Crystal; Space group; System; Method; Result; experiment
KSr2O6I; R-3; -; r²SCAN; "lattice constant a 6.148 angstrom; cell length c 14.14 angstrom; volumetric mass density 4.706 g/cm^3; avg. NN distance r_NN 2.075 angstrom; shortest center-to-vertex distance in the K coordination polyhedron 2.566 angstrom; longest K bond length in the first coordination shell 2.566 angstrom"; -
AgCu2SbTe4; I-42m; -; r²SCAN; "lattice constant a 6.220 angstrom; cell length c 12.22 angstrom"; -
BaMg2Pd; Cmcm; -; r²SCAN; "lattice constant a 4.496 angstrom; cell parameter along the b axis 11.87 angstrom; cell length c 8.190 angstrom; volumetric mass density 4.443 g/cm^3; avg. NN distance r_NN 2.891 angstrom"; a = 4.446, b = 11.747, c = 8.276 Å (single crystal, single-crystal X-ray diffraction, on the paper's own axes)
Rb3KZn2Pb2; Pm; (001) biaxial strain, ε = -2.25%; r²SCAN; "lattice constant a 6.751 angstrom; cell parameter along the b axis 6.537 angstrom; cell length c 7.394 angstrom; volumetric mass density 4.475 g/cm^3; avg. NN distance r_NN 3.225 angstrom; shortest center-to-vertex distance in the Zn coordination polyhedron 2.654 angstrom"; -
La2Ni3; Cmce; under uniaxial strain of +2% in the [001] direction; r²SCAN; "lattice constant a 4.954 angstrom; cell parameter along the b axis 9.434 angstrom; cell length c 8.120 angstrom; volumetric mass density 7.945 g/cm^3; avg. NN distance r_NN 2.648 angstrom; shortest center-to-vertex distance in the Ni coordination polyhedron 2.477 angstrom"; La2Ni3 (Cmce): a = 5.114, b = 9.732, c = 7.907 Å (diffraction, on the paper's own axes)
ZrP2O6H2; P-3m1; (0001) biaxial strain, ε = +1.6%; HSE06+D3; "lattice constant a 5.531 angstrom; volumetric mass density 2.926 g/cm^3; avg. NN distance r_NN 1.524 angstrom; shortest center-to-vertex distance in the P coordination polyhedron 1.391 angstrom; longest P bond length in the first coordination shell 1.519 angstrom; relative change in the (0001) interplanar spacing -2.481 %"; unstrained ZrP2O6H2 (P-3m1): a = 5.418, c = 5.579 Å (diffraction)
NaCd2GaSe3S; Cm; -; r²SCAN; "lattice constant a 8.920 angstrom; cell parameter along the b axis 8.835 angstrom; cell length c 6.982 angstrom; volumetric mass density 4.537 g/cm^3; avg. NN distance r_NN 2.454 angstrom; lattice angle β of the conventional cell 128.7 deg"; -
LiBa2ReN4; P2_1/m; -; r²SCAN; "lattice constant a 6.540 angstrom; cell parameter along the b axis 6.002 angstrom; cell length c 7.484 angstrom"; a = 6.51, b = 5.989, c = 7.374 Å (single crystal, single-crystal X-ray diffraction, on the paper's own axes)
Ge4SnSTe4; R-3m; at 1 GPa; r²SCAN; "lattice constant a 4.172 angstrom; cell length c 51.07 angstrom; volumetric mass density 6.159 g/cm^3; avg. NN distance r_NN 2.919 angstrom; shortest center-to-vertex distance in the Te coordination polyhedron 2.958 angstrom; longest Te bond length in the first coordination shell 3.115 angstrom"; -
NbWCo10; P312; pressurized to 3 GPa; r²SCAN; "lattice constant a 4.383 angstrom; cell length c 8.248 angstrom; volumetric mass density 10.48 g/cm^3; avg. NN distance r_NN 2.486 angstrom; shortest center-to-vertex distance in the Co coordination polyhedron 2.454 angstrom; longest Co bond length in the first coordination shell 2.596 angstrom"; -
C4H4O2; P2_1; pressurized to 2 GPa; HSE06+D3; "lattice constant a 3.600 angstrom; cell parameter along the b axis 6.809 angstrom; cell length c 7.491 angstrom; volumetric mass density 1.558 g/cm^3; avg. NN distance r_NN 1.124 angstrom; shortest center-to-vertex distance in the O coordination polyhedron 1.013 angstrom"; C4H4O2 (P21): a = 7.887, b = 7.121, c = 3.937 Å (single crystal, single-crystal X-ray diffraction, on the paper's own axes)
TiO2-II; -; -; r²SCAN; "lattice constant a 4.549 angstrom; cell parameter along the b axis 5.515 angstrom; cell length c 4.909 angstrom; volumetric mass density 4.307 g/cm^3; avg. NN distance r_NN 1.881 angstrom"; a = 4.531, b = 5.501, c = 4.906 Å (powder, on the paper's own axes), density 4.33 g/cm³ (columbite TiO2-II)